First-principles data

formula & space group & system & functional & remark & result & lab value \\
\hline
Ca₃Ga₅ & Cmcm, #63 & - & r2SCAN & without LO-TO splitting & highest Γ-point phonon frequency 214 cm^-1 & - \\
InSbS4 & P2/m & - & HSE06 & - & theoretical minimum direct band gap 1.49 eV; theoretical electronic band gap E_g with SOC included 1.12 eV; theoretical minimum direct band gap with spin-orbit coupling 1.49 eV & - \\
AgTiSnS₄ & Imma, #74 & - & r2SCAN & has imaginary modes; without LO-TO splitting & highest Γ-point phonon frequency 356 cm^-1 & - \\
FeAuO & Cm, #8 & - & r2SCAN & - & Fe-3d N(E_F) per eV per Fe atom 1.07; Au-5d N(E_F) per eV per Au atom 0.075; O-2p N(E_F) per eV per O atom 0.10 & - \\
MgCr₂O₂(PO₄)₂ & P1̄, #2 & - & r2SCAN+U shifted to the HSE06 gap & - & long-wavelength limit of the optical refractive index n_∞ 2.44; high-frequency dielectric constant 5.97; long-wavelength Δn 1.219; birefringence (λ = 589 nm) 1.086; optical absorption edge at 1 μm⁻¹ (direct transitions only) 1.67 eV; theoretical optical absorption onset relative to E_g 0.45 eV & - \\
Cd₂SSe & I4₁/amd, #141 & - & LDA & - & density of electronic states g(E) within roughly 0.4 eV on either side of the Fermi level 0.281 states/eV per atom & - \\
BaB₄S₇ & Pmn2₁, #31 & - & r2SCAN & - & phonon free energy F_ph(50 K) 70 meV atom⁻¹; phonon free energy F_ph(100 K) 68 meV atom⁻¹; phonon free energy F_ph(200 K) 60 meV atom⁻¹; phonon free energy F_ph(298 K) 44 meV atom⁻¹; phonon free energy F_ph(600 K) -41 meV atom⁻¹; phonon free energy F_ph(1000 K) -207 meV atom⁻¹ & - \\
CdSe (0001̄)–Gd interface & - & - & r2SCAN with HSE06 band edges & this method failed a lab check: a barrier's change between two contacts on one III–V crystal; this method failed a lab check: a barrier's change between two nitrides or other such compounds on Si or Ge; 4f levels left out & n-type Schottky barrier height -0.137 eV; p-type Schottky barrier height 1.55 eV & - \\
Mn₂CrSbS₆ & I2₁2₁2₁, #24 & - & r2SCAN+rVV10 & - & highest magnetic moment on any atom 4.01 μ_B; magnetisation μ_0M 0.63 T; modulus of the electron spin polarization P(E_F) 100 %; FM stabilisation energy against the most favourable competing order 17.9 meV per magnetic atom & - \\
La₃Al₅O₁₂ & Ia3̄d, #230 & - & HSE06 & - & theoretical energy band gap 5.2 eV & - \\
BaMg2Zn2Ge2 & R-3m & - & r2SCAN & - & DOS(E_F) 0.23 per eV per atom & - \\
V₂FeNi & P4/mmm, #123 & - & r2SCAN & - & magnetisation μ_0M 0.42 T; spin polarization at the Fermi level 20 % & - \\
Sr2GeO4 & I4/mmm & +2% biaxial strain in the (001) plane & r2SCAN & - & lowest optical-branch frequency at the BZ center (negative for an imaginary mode) 123.2 cm^-1; average electronic part of the relative permittivity 3.754; zero-frequency electronic refractive index (directional average) 1.938; refractive index difference n_e − n_o -0.014 & - \\
BaAgP (101̄2) on ScNiSb (110) & - & - & r2SCAN+rVV10 & - & W_sep 1.72 J m⁻²; d_min (film–substrate) 2.30 Å; interfacial dipole -1.29 eV & - \\
luzonite (Cu₃AsS₄) & - & +2% strain applied along the [100] axis & MACE-MPA-0 (machine-learned potential) & - & atomic volume 19 Å³ per atom & unstrained Cu3AsS4 (Pmn21): volume 18.37 Å³/atom (diffraction) \\
MoCoP & Pnma & (210) surface, ending in P over Mo & r2SCAN & - & magnetization integrated within the sphere around each topmost Co atom 0.89 μ_B & - \\